Nb$_{2}$CrMn [Fm-3m], uniaxial [001] strain of +2% by r2SCAN → lowest optical phonon at the zone centre (negative if imaginary) 218.7 cm⁻¹
Bi2ZnO4 [C2/m] by r²SCAN+rVV10 (remark: has imaginary modes) → most imaginary phonon frequency -8 cm-1, highest phonon frequency 592 cm-1, highest longitudinal phonon frequency at gamma 592 cm-1
Cu$_{4}$CdHgSn$_{2}$Te$_{8}$ [Amm2], pressure: 4 GPa by PBEsol+D3(BJ) → calculated band gap 0.00 eV
delafossite AgFeO$_{2}$ [R-3m] by HSE06 → highest vibration at Γ, without the longitudinal shift, in HSE06 643 cm⁻¹, strength of the strongest infrared line in HSE06 2118 km/mol per formula unit, strength per volume of all the infrared lines in HSE06 58.50 km/mol per Å³, share of the strongest infrared line in the strength of all, in HSE06 72 %, frequency of the strongest infrared line in HSE06 306 cm⁻¹ [experiment: highest zone-centre phonon 645 cm⁻¹ (3R delafossite, single crystal, 300 K, Raman spectroscopy)]
WMoSe$_{4}$ [P-6m2], Fe at the W position, 1 out of 4 by r²SCAN+rVV10 → net spin moment of the cell 2 μB, largest spin moment on one atom 2.552 μB
(1 0 -1)-oriented Na$_{3}$SbO$_{4}$ surface [P2/c], O-terminated, with O and Na$_{3}$Sb beneath by r2SCAN → surface energy 0.67 J/m²
HfZrO$_{4}$ [Pc], migration of the Pd interstitial, ordered ferroelectric, neutral charge state by r2SCAN → migration barrier (along [1 0 0]) 0.96 eV, upper bound on the migration barrier (within the (0 1 0) plane) 1.12 eV, upper bound on the migration barrier (in all three dimensions) 2.21 eV
GeSb$_{4}$Se$_{4}$ [P-3m1] by r²SCAN+rVV10 → elastic constant (C11) 95.9 GPa, elastic constant (C12) 26.4 GPa, elastic constant (C13) 24.8 GPa, elastic constant (C33) 30.1 GPa, elastic constant (C44) 24.2 GPa, elastic constant (C14) 13.1 GPa